When (NH₄)₂Fe(C₂O₄)Cl₃·2H₂O [P2₁/m, No. 11] is calculated with r2SCAN+U+rVV10, the magnetic moment is 0.00 μB/atom. When NbGa₃(101) deposited on hexagonal boron nitride (0001) is calculated with r2SCAN+rVV10 (remark: this method failed a lab check: work of separation), the work of separation is 0.349 J/m². We ran r2SCAN with HSE06 band edges on MoIr₃ on an aluminum arsenide (110) substrate (remark: this method failed its lab check) and found that its electron barrier is 0.77 eV and its hole barrier is 1.23 eV. We ran r2SCAN+U+rVV10 on MoO(OH) [P2₁/m, No. 11] and found that its calculated band gap is 3.39 eV. When K₂ThCu₂S₄ [C2/m, No. 12] (ε_biax = +1.5% in the (100) plane, all other strains zero) is calculated with r2SCAN, the lowest optical phonon at the zone centre (negative if imaginary) is 67.28 cm⁻¹, the mean electronic relative permittivity is 5.239 and the long-wavelength refractive index (mean over directions) is 2.289. We ran HSE06 on C₂H₇O₂N₃ [P-1, No. 2] and found that its calculated band gap is 5.05 eV. When ordered CdTe₀.₂₅Se₀.₇₅ [P-43m, No. 215] is calculated with HSE06 with spin–orbit coupling, the undoped Seebeck coefficient (900 K) is -478 μV/K. When I-42d SiO2(001), distorted by relaxation, on Fm-3m ZrN(100) is calculated with r2SCAN+rVV10 (remark: an idealized interface; this method failed its lab check), the inverse interface capacitance with relaxed ions is 1.7 m²/F and the added equivalent oxide thickness with relaxed ions is 0.6 Å. We ran r2SCAN on MgZn₂WN₄ [I-42m, No. 121] and found that its strongest Raman line is 899 cm-1, its strongest Raman line percent of area is 74, its strongest Raman line efficiency is 960 ×10⁻⁹ per cm per sr, its total Raman efficiency is 1300 ×10⁻⁹ per cm per sr and its mean electronic permittivity is 5.86. We ran r2SCAN+rVV10 on Er(OH)₂Cl [P2₁/m, No. 11] and found that its bulk modulus is 64 GPa. When Fe₂Pd₆Au [Fmmm, No. 69] is calculated with PBEsol, the volume is 14.3 Å³/atom. When Ca₃ZnSn₂ [P4/mmm, No. 123] is calculated with BEEF-vdW, the density of states within about 0.2 eV of the Fermi level is 0.457 states/eV per atom. We ran r2SCAN+rVV10 on LiPb2GaCl6 [R3] and found that its mean Bader basin volume (Li) is 3.8 Å³, its mean Bader basin volume (Pb) is 24.8 Å³, its mean Bader basin volume (Ga) is 22.8 Å³ and its mean Bader basin volume (Cl) is 33.0 Å³. When ZrPt₂S₂Se₄ [P-3m1, No. 164] is calculated with rev-vdW-DF2, the volume is 21.7 Å³/atom. We ran r2SCAN on ScZn8 [I4/mmm] and found that its nearest neighbours (Zn–Zn) is 2.61 Å and its nearest neighbours (Sc–Zn) is 2.81 Å. When diplatinum silicide (100) deposited on cubic tantalum nitride (100) is calculated with r2SCAN+rVV10, the work of separation is 2.59 J/m², the shortest distance across is 2.56 Å and the contact potential is 2.25 eV. We ran r2SCAN on CrTiO₄(SO₄) [P1, No. 1] and found that its bulk modulus is 34 GPa. We ran r2SCAN+rVV10 on a bilayer with platinum disulfide on top of platinum ditelluride and found that its binding energy is 14.7 meV/Å², its spacing is 3.56 Å and its interface dipole is 0.193 eV. When NaRhSe₂ [R-3m, No. 166] is calculated with r2SCAN, the lattice constant a is 3.778 Å, the lattice constant c is 19.75 Å, the density is 5.790 g/cm³ and the mean distance to the nearest neighbour is 2.635 Å. When Y₂PtZn [Amm2, No. 38] is calculated with r2SCAN, the resistivity times mean free path along worst axis is 25.0 ×10⁻¹⁶ Ω m². When Lu₂SiO₅ (lutetium monosilicate) [I4₁/amd, No. 141] is calculated with mBJ, the calculated smallest direct gap is 5.070 eV. Experimentally, Lu2SiO5 (C2/c) has an optical gap of 6.6 eV (8 K). We ran r2SCAN on Ag₈ZnGa₆ [R-3, No. 148] and found that its mean Bader charge (Ag) is -0.16 e, its mean Bader charge (Zn) is 0.29 e and its mean Bader charge (Ga) is 0.16 e. We ran HSE06 with spin–orbit coupling on p-type carriers in SrGa₂Sb₂O₇ [R32, No. 155] and found that its highest power factor over relaxation time (with a coefficient of at least 100 microvolt per K, 300 K) is 6.1 ×10¹⁰ W/(m K² s). When In₂O₃ (diindium trioxide) [P-3m1, No. 164] is calculated with SevenNet-l3i5 (machine-learned potential), the volume is 13.2 Å³/atom. Experimentally, In2O3 (R-3c) has a volume of 12.61 Å³/atom (diffraction).